GGA-PBEsol gives CsHS2O7 (P-1) a volume of 16 Å³/atom. r²SCAN predicts that Sc3AuZn2 (P-3m1) has a resistivity times mean free path along worst axis of 16.2 ×10⁻¹⁶ Ω m². vdW-DF-C09 gives ordered In0.5Ga0.5Se (R-3m) a density of states within about 0.2 eV of the Fermi level of 0.279 states/eV per atom and a mean Fermi velocity of 5.717 10⁵ m/s. r²SCAN predicts that La4FeZn (C2/c) has an elastic constant (C44) of 13.6 GPa, an elastic constant (C55) of 15.6 GPa, an elastic constant (C66) of 7.8 GPa, an elastic constant (C15) of 6.5 GPa, an elastic constant (C25) of -1.1 GPa and an elastic constant (C35) of -2.7 GPa. r²SCAN predicts that LaPS (Pnma) has a rms displacement along one axis at 298 K (La) of 0.076 Å, a rms displacement along one axis at 298 K (P) of 0.092 Å and a rms displacement along one axis at 298 K (S) of 0.082 Å. HSE predicts that RbMgFe2Br8 (P1) has a sizes of the largest moments within atomic spheres (Fe) of 3.92 μB and a sizes of the largest moments within atomic spheres (Br) of 0.17 μB. GGA-PBE predicts that tolbachite (CuCl2) (C2/m) has an energy of formation of -0.6 eV/atom. Experimentally, it has a formation enthalpy of -220.1 kJ/mol (298 K). r²SCAN predicts that Ir9Fe2Cr (P4/mmm) has a largest spin moment within a sphere of 3.22 μB. r²SCAN predicts that Ag3MgSr4 (Pmm2) has a states at the Fermi level per eV per atom of its element (Sr 4d) of 0.70 and a states at the Fermi level per eV per atom of its element (Ag 4d) of 0.024. r2SCAN+rVV10 gives Sn2SrAs2 (R-3m) a mean Bader basin volume (Sr) of 19.7 Å³, a mean Bader basin volume (Sn) of 25.9 Å³ and a mean Bader basin volume (As) of 33.1 Å³. PBEsol+D3(BJ) gives Ag2Sr2AsPO8 (Amm2) (remark: doubtful: it includes the strain energy of another functional's geometry) an energy of formation of -1.9 eV/atom. r²SCAN predicts that scandium zirconate (P1) (remark: signs depend on the cell's orientation) has a piezoelectric stress coefficient (e11) of 0.02 C/m², a piezoelectric stress coefficient (e12) of -0.03 C/m², a piezoelectric stress coefficient (e13) of 0.03 C/m², a piezoelectric stress coefficient (e14) of -0.01 C/m², a piezoelectric stress coefficient (e15) of -0.06 C/m² and a piezoelectric stress coefficient (e16) of 0.00 C/m². r2SCAN+rVV10 predicts that SnZrSeS3 (Pmn21) has a volume of 24 Å³/atom. r2SCAN+rVV10 gives Bi2Nd3Se (10-13) (P-3m1) a surface energy of 0.8 J/m2. r²SCAN predicts that Zn7Au4Sr3 (C2/m) has a permittivity at 633 nm (ε1) of -13 and a permittivity at 633 nm (ε2) of 15. r²SCAN gives SnNaKSi3As6 (P-1) a lattice thermal conductivity along a at 300 K by the Boltzmann equation in r2SCAN of 0.85 W/(m K), a lattice thermal conductivity along b at 300 K by the Boltzmann equation in r2SCAN of 0.76 W/(m K), a lattice thermal conductivity along c at 300 K by the Boltzmann equation in r2SCAN of 0.34 W/(m K), a free path beyond which half of the heat is carried at 300 K by the Boltzmann equation in r2SCAN of 3.0 nm, a mean lattice thermal conductivity with one isotope of each element at 300 K by the Boltzmann equation in r2SCAN of 0.67 W/(m K) and a share of the heat-carrying phonons' scattering that is by four-phonon collisions at 300 K by the Boltzmann equation in r2SCAN of 21.7 %. r2SCAN+rVV10 gives C15H11N3O4S (P21) a hole mass (at 21° from a) of 2.1 m_e, a hole mass (at 8° from [101]) of 3.1 m_e and a hole mass (along b) of 19 m_e. r2SCAN+rVV10 gives potassium triselenide (Immm) a volume of 28 Å³/atom. As measured, K2Se3 (Cmc21) has a volume of 30.89 Å³/atom (diffraction). r²SCAN predicts that Be8Rb6O11 (P-1) has a distance to the next valence band of 0.04 eV. SCAN+rVV10 predicts that Zn4Ag (110) (I4/m) (8.7 Å film) (remark: doubtful: it includes the strain energy of another functional's geometry) has a surface energy of 1.3 J/m2. GGA-PBEsol gives Al3W8B (P422) a bulk modulus of 261 GPa. r²SCAN gives ZnV2S4 (Ima2) a mean on site force constant (Zn) of 108 N/m, a mean on site force constant (V) of 169 N/m and a mean on site force constant (S) of 151 N/m. r2SCAN with HSE06 band edges predicts that O vacancy in Ca2SnO4 (Imma) (site 8h at 0 0.04 0.25) (remark: further charges may be stable) has a zero phonon line (hole capture at charge +1) of 2.28 eV and a mean phonon energy (hole capture at charge +1) of 47 meV. r2SCAN+SOC predicts that Ga2Sr3O6 (I4/mmm) has a undoped conductivity over relaxation time (900 K) of 0.00010 ×10¹⁸ per Ω m s.